First-principles data

r2SCAN+rVV10 gives Rb2Li2PuTe4 (C2/m) a cell volume per atom of 33.2 Å3/atom.
r2SCAN predicts that SrCu2Sn2Bi4 (#11) has a cell volume per atom of 27.2 Å3/atom.
r2SCAN predicts that Ba2ZrNbO6 (Fm-3m) (at 2 GPa) has a cell volume per atom of 14.2 Å3/atom.
r2SCAN gives La3Ag4Al4 (#71) a cell volume per atom of 23.6 Å3/atom.
r2SCAN predicts that Ni2Ag2In5Bi (#156) (at a pressure of 0.5 GPa) has a cell volume per atom of 21.0 Å3/atom.
EAM (force field) predicts that ZrPd3 (#221) has a cell volume per atom of 17.1 Å3/atom. In experiments on ZrPd3 (P63/mmc), the volume is 15.74 Å³/atom (diffraction).
r2SCAN predicts that Hg4Hf5N4 (R-3m) has a cell volume per atom of 15.7 Å3/atom.
EAM (force field) predicts that PtNi3 (#194) has a cell volume per atom of 11.4 Å3/atom.